Computed values

DFT-r2SCAN run on GdScS3 in Pnma finished: calculated band-gap energy = 2.1 eV; vs measured: band gap = 2.1 eV (optical band gap)
DFT-r2SCAN run on LiCoAs in P4/nmm finished: first-neighbor distance r(Co–As) = 2.32 Å, first-neighbor distance r(Li–As) = 2.68 Å
DFT-r2SCAN run on Ta2Si in P63/mmc finished: strain ε of the best symmetry-retaining coincidence lattice with ZnO(0001) = 4.7 %, smallest commensurate supercell area on ZnO(0001) with strain ≤ 2% = 118 Å², ε_misfit for the best simple lattice match to ZnO(0001) without symmetry breaking = 10.1 %, misfit strain for the best simple lattice match to ZnO(0001) = 10.1 %
DFT-r2SCAN run on CaMg₂Ag₂Sn₂(011̄2) slab in R3̄m, terminated by half a layer of Ca over Ag finished: tensile surface stress τ averaged over in-plane directions = -0.2 N/m
r2SCAN+rVV10 run on C₃₀H₂₂Co₂N₄O₁₀ in P1̄ finished: average electron effective mass = 2.00 m_e
optB86b-vdW run on V in Im-3m finished: magnetic moment per atom = 0.0 μB per atom
DFT (LDA) run on Sn₄SSe₂Te in R3m, on the lattice of Ge4SSe2Te finished: density of states within about 0.2 eV of the Fermi energy = 0.098 states/eV per atom
r2SCAN+U run on NiSeO₄ in C2/c finished: mh* (2° from c) = 3.6 m_e, effective mass of holes in the b direction = 8.1 m_e, mh at 2° to the (100) plane normal = 14 m_e
r2SCAN+rVV10 with HSE06 band edges run on Ni (001) bonded to shcherbinaite-structured V₂O₅ (001) finished: Ec − EF at the interface = 0.604 eV
r2SCAN with HSE06 band edges run on AlN (0001) contacted by AuCu (remark: this method failed its lab check) finished: Ec − EF at the interface = 2.36 eV, EF − Ev at the interface = 3.24 eV
SevenNet-l3i5+D3(BJ) (machine-learned potential) run on ordered HgBr₁.₅I₀.₅ in Cm, at 0.5 GPa finished: cell volume per atom = 32 Å3/atom
r2SCAN+rVV10 run on PbCdSe₂ in Pmmn, on the lattice of PbZnSe2 finished: calculated band-gap energy = 0.2 eV
r2SCAN+rVV10 run on SrIn2P2 in P63/mmc, at 600 K finished: cutoff frequency for 50% of the phonon heat transport = 51 cm-1, cutoff frequency for 90% of the phonon heat transport = 119 cm-1
PET-OMAD-S (machine-learned potential) run on W₂CoB₂ in Immm finished: GH = 202.6 GPa, Hill-averaged Young's modulus = 502.2 GPa, Poisson's ratio from the Hill-averaged bulk and shear moduli = 0.239, vL (polycrystal) = 6.328 km s⁻¹, transverse sound velocity vt of the polycrystalline aggregate = 3.705 km s⁻¹, ΘD (elastic) = 566.1 K
the study of adsorption in HSE06 (starting from r2SCAN's structures) run on KHf3TaC3S2 in R3m, (0001) surface (remark: on one of two sides that nearly tie) finished: O adsorption energy (HSE06) = 2.05 eV
DFT-HSE06 run on ZnGaSnAs₃ in Imm2 finished: calculated band-gap energy = 0.5 eV
DFT-r2SCAN run on Ru2CrGe in Fm-3m, (111) surface, ending in half a plane of Ge over Ru finished: magnetic moment within the atomic spheres of the uppermost Cr atoms = 2.36 μ_B
DFT-HSE06 run on K2NiF4-type Sr₂HfO₄, N at the O position, site 4c at 0 0.5 0 (remark: further charges may be stable; The perfect crystal gains by a distortion that a defect or a carrier set off in another calculation, so it is probably unstable at 0 K, and these numbers are for the undistorted form) finished: (+3/+2) triple donor level above the valence band = 0.98 eV, (+3/+2) triple donor level below the conduction band = 4.28 eV, (+2/+1) double donor level above the valence band = 1.55 eV, (+2/+1) double donor level below the conduction band = 3.72 eV, (+1/-1) transition level above the valence band = 1.95 eV, (+1/-1) transition level below the conduction band = 3.32 eV
DFT-r2SCAN run on Hf₃CTe in Cmcm finished: Bader volume averaged over Hf sites = 15.6 Å^3, Bader volume averaged over C sites = 14.6 Å^3, Bader volume averaged over Te sites = 29.1 Å^3
DFT-r2SCAN run on Mg₅CdO₆ in C2/m, at 300 K finished: cutoff frequency for 50% of the phonon heat transport = 82 cm-1, cutoff frequency for 90% of the phonon heat transport = 304 cm-1
DFT-r2SCAN run on Ti2Cu3Ga3 in Pmmm finished: real part of the dielectric function at 633 nm = 3.7, imaginary permittivity ε″ at 633 nm = 13
r2SCAN+U run on Fr₂RbCeCl₆ in Fm3̄m finished: magnetic moment per atom = 0.1 μB per atom
r2SCAN with HSE06 band edges run on Cs₄Mg₃H₁₀ in Cmce, Fe at the Mg position, site 4a at 0 0 0, in equilibrium with the phases into which the crystal would decompose (remark: further charges may be stable) finished: charge-state +1 formation energy (EF at the VB maximum) = -1.70 eV, charge-state 0 formation energy (EF at the VB maximum) = 0.54 eV, charge-state -1 formation energy (EF at the VB maximum) = 4.94 eV
r2SCAN+U run on Zn₃V₅O₁₅ in P1̄ finished: calculated band-gap energy = 1.8 eV